Calculated properties

Task: estimate the r2SCAN meta-GGA result for Ga6Ru5Co in Immm.
Answer: crystal binding energy relative to isolated atoms 4.74 eV per atom and mass density 10.24 g/cm^3

Task: estimate the AFQMC result for GaSiGe2C3N in Pm.
Answer: crystal binding energy relative to isolated atoms 5.470 eV per atom

Q: What does r2SCAN+rVV10 give for Sb2Te3 in C2/m?
A: The crystal binding energy relative to isolated atoms is 2.71 eV per atom, the mass density is 6.26 g/cm^3 and the formation energy per atom including spin-orbit coupling is -0.086 eV per atom.
In experiments on Sb2Te3 (R-3m), the cohesive energy is 2.53 eV per atom (heats of formation), the density is 6.44 g/cm³ (298 K) and the formation enthalpy is -58.9 kJ/mol (at 298 K, by electromotive force measurements).